Experiments find that NiAsS (P213, Z = 4, X-ray diffraction) has a unit-cell volume of 184 Å³.

Experiments find that Eu3GaO6 (Cmc21, 40 atoms per cell) has a unit-cell volume of 563 Å³.

Experiments find that Pb3I2O2 (Pnma, Z = 4, diffraction) has a unit-cell volume of 796 Å³.

Experiment gives Ba2YCu3O7 (Pmmm, 13 atoms per cell, 295 K) a unit-cell volume of 173 Å³.

Experiment gives Fe2TiO4 (ulvöspinel, Fd-3m, 56 atoms per cell, approximate, X-ray) a unit-cell volume of 623 Å³.

Experiment gives Mn3SnC (cubic antiperovskite, Pm-3m, Z = 1, powder, 300 K, x-ray diffraction) a unit-cell volume of 63 Å³.

Experiment gives Gd2Pd2O7 (pyrochlore, Fd-3m, 88 atoms per cell) a unit-cell volume of 1070 Å³.

Experiment gives BaCu2Ge2O7 (Pnma, 48 atoms per cell, diffraction) a unit-cell volume of 664 Å³.

Experiment gives BaRh2 (Fd-3m, 24 atoms per cell, powder) a unit-cell volume of 488 Å³.

Experiment gives Mo8P5 (Pm, Z = 1, diffraction) a unit-cell volume of 186 Å³.

Experiment gives MnS (fcc, Fm-3m, 8 atoms per cell, 298 K) a unit-cell volume of 142 Å³.

Experiments find that IrSbS (tolovkite, P213, 12 atoms per cell) has a unit-cell volume of 219 Å³.

Experiment gives NpAsSe (ZrSiS type, P4/nmm, 6 atoms per cell) a unit-cell volume of 135 Å³.

Experiment gives CaO (NaCl type, Fm-3m, 8 atoms per cell, 273 K, regression of lattice parameter data, value at 0 C) a unit-cell volume of 111 Å³.

Experiment gives Pb5(PO4)3Cl (pyromorphite, P63/m, 42 atoms per cell) a unit-cell volume of 631 Å³.

Experiments find that PrAsTe (Pnma, 12 atoms per cell, 153 K) has a unit-cell volume of 323 Å³.

Experiments find that TiPt (β, B2, Pm-3m, Z = 1, 1373 K) has a unit-cell volume of 32 Å³.

Experiments find that Na2SnF6 (trirutile, P42/mnm, Z = 2) has a unit-cell volume of 258 Å³.

Experiments find that C8H8CuF6N4Si (P4/mmm, 28 atoms per cell, 298 K, diffraction) has a unit-cell volume of 378 Å³.

Experiment gives Er2Ti3Si4 (P41212, Z = 4, diffraction) a unit-cell volume of 620 Å³.

Experiment gives ThBe13 (Fm-3c, 112 atoms per cell, diffraction) a unit-cell volume of 1120 Å³.

Experiment gives LaSi2 (I41/amd, Z = 4) a unit-cell volume of 256 Å³.

Experiment gives SiC (α, wurtzite, P63mc, 4 atoms per cell) a unit-cell volume of 41 Å³.

Experiment gives CuP2H4O4 (P21/c, Z = 2, 100 K, diffraction) a unit-cell volume of 236 Å³.

Experiments find that CaAl2Ga2 (I4/mmm, Z = 2, diffraction) has a unit-cell volume of 202 Å³.

Experiments find that KLiP2O6 (C2/c, Z = 16, diffraction) has a unit-cell volume of 2260 Å³.

Experiment gives KLiS (anti-PbFCl, P4/nmm, 6 atoms per cell) a unit-cell volume of 130 Å³.

Experiments find that Er2Ti2O7 (pyrochlore, Fd-3m, 88 atoms per cell) has a unit-cell volume of 1020 Å³.

Experiment gives EuF3 (Pnma, Z = 4, 293 K, X-ray diffraction) a unit-cell volume of 204 Å³.

Experiments find that ZnH4C3N4O2 (Pbca, Z = 8, 190 K, diffraction) has a unit-cell volume of 1200 Å³.

Experiments find that LaCo9Ge4 (I4/mcm, 56 atoms per cell, polycrystal, 295 K, powder XRD) has a unit-cell volume of 757 Å³.

Experiment gives PuAs (NaCl type, Fm-3m, Z = 4) a unit-cell volume of 201 Å³.